Computed values

HSE06 predicts that LiSbS2 (Cc) has a calculated minimum direct energy gap of 1.28 eV, a mass density of 3.61 g/cm^3 and a ΔE vs. competing phases of 38 meV per atom. HSE06 gives PrAlO3 (R-3c) (remark: 4f levels left out) a calculated minimum direct energy gap of 5.63 eV. HSE06 predicts that α-TiNI has a calculated minimum direct energy gap of 0.59 eV. HSE06 gives K3AgAu2Bi2 (C2/m, No. 12) a calculated minimum direct energy gap of 1.60 eV. HSEsol predicts that ZnTe (P6_422, No. 181) has a calculated minimum direct energy gap of 1.34 eV, a mass density of 6.36 g/cm^3 and a ΔE vs. competing phases of 148 meV per atom. In experiments on ZnTe (cubic, F-43m), the band gap is 2.26 eV (300 K) and the density is 5.72 g/cm³ (298 K). HSE06 predicts that Na2LiAlF6 (P2_1/c, No. 14) has a calculated minimum direct energy gap of 10.09 eV. HSE06 gives Rb4LiBiSe (R3m) a calculated minimum direct energy gap of 0.60 eV, a mass density of 3.26 g/cm^3 and a ΔE vs. competing phases of 73 meV per atom. HSE06 gives Tl3BO3 (P6_3/m, No. 176) a calculated minimum direct energy gap of 2.23 eV. HSE06 gives Pb2ScSbO6 (Fm-3m) a calculated minimum direct energy gap of 3.89 eV, a mass density of 8.49 g/cm^3 and a ΔE vs. competing phases of 53 meV per atom. HSE06 predicts that Hg3Ga2S2Br4 (P-1) has a calculated minimum direct energy gap of 3.03 eV. r²SCAN gives Fe2GeS4 (I-42m, No. 121) a calculated minimum direct energy gap of 0.83 eV. Experiment gives Fe2GeS4 (Pnma) a band gap of 1.36 eV (direct). HSE06 gives Sr2TiGeO6 (P4/mmm, No. 123) a calculated minimum direct energy gap of 4.21 eV. r²SCAN predicts that RbLiWO4 (P31c, No. 159) has a calculated minimum direct energy gap of 5.28 eV. r2SCAN+rVV10 gives Li2TlVO4 (I-42m, No. 121) a calculated minimum direct energy gap of 2.64 eV. HSE06 gives CdThV2O8 (I-4m2) a calculated minimum direct energy gap of 4.62 eV. HSE06 predicts that Na3BN2 (Immm, No. 71) has a calculated minimum direct energy gap of 2.59 eV. HSE06+D3 gives MoTe2 (P63/mmc) a calculated minimum direct energy gap of 1.34 eV, a bandgap calculated with spin–orbit coupling (SOC) of 0.85 eV, a mass density of 8.49 g/cm^3 and a ΔE vs. competing phases of -120 meV per atom. Experiment gives it a smallest direct gap of 1.06 eV (spectroscopic ellipsometry), a band gap of 1.0 eV (2H) and a density of 7.7 g/cm³ (hexagonal, 298 K). r2SCAN+U+rVV10 predicts that MnRuBr6 (C2, No. 5) has a calculated minimum direct energy gap of 0.21 eV. r2SCAN+rVV10 gives mixed-valence perovskite CsAuCl3 a calculated minimum direct energy gap of 0.60 eV. vdW-DF3-opt2 predicts that KF3 (I4/mcm, No. 140) has a calculated minimum direct energy gap of 2.37 eV. HSE06 predicts that AgAuS (C2/m, No. 12) has a calculated minimum direct energy gap of 1.40 eV and a bandgap calculated with spin–orbit coupling (SOC) of 1.30 eV. HSE06 gives Ba4BeZnP4 (I222) a calculated minimum direct energy gap of 1.30 eV. HSE06 gives PbNi3O6 (Cmcm) a calculated minimum direct energy gap of 1.75 eV. HSE06 predicts that CaC2 (C2/m) has a calculated minimum direct energy gap of 4.26 eV. HSE06 gives PbSb2O6 (P-31m, No. 162) a calculated minimum direct energy gap of 3.75 eV. HSE06 gives AlIrS3 (Pna2_1, No. 33) a calculated minimum direct energy gap of 2.48 eV. HSE06 gives AsS3 (C2, No. 5) a calculated minimum direct energy gap of 3.12 eV. PBE predicts that Li2MoO4 (Pmn2_1, No. 31) has a calculated minimum direct energy gap of 4.39 eV. r2SCANh gives ordered Na0.25Li0.75H (Cmmm, No. 65) a calculated minimum direct energy gap of 4.79 eV and a mass density of 1.04 g/cm^3. HSE06 predicts that Li2B4O7 (C2, No. 5) has a calculated minimum direct energy gap of 7.37 eV. When Li2B4O7 (I41cd) is measured, the optical gap is 7.3 eV (absorption edge). r²SCAN gives Tl2Te3 (Pnma, No. 62) a calculated minimum direct energy gap of 0.61 eV. In the lab, Tl2Te3 (C2/c) shows a band gap of 0.68 eV. HSEsol predicts that BaMg2Sb2 (I4/mmm, No. 139) has a calculated minimum direct energy gap of 1.06 eV, a mass density of 4.77 g/cm^3 and a ΔE vs. competing phases of 40 meV per atom. As measured, BaMg2Sb2 (Al2CaSi2 type, P-3m1) has a density of 4.47 g/cm³ (X-ray density).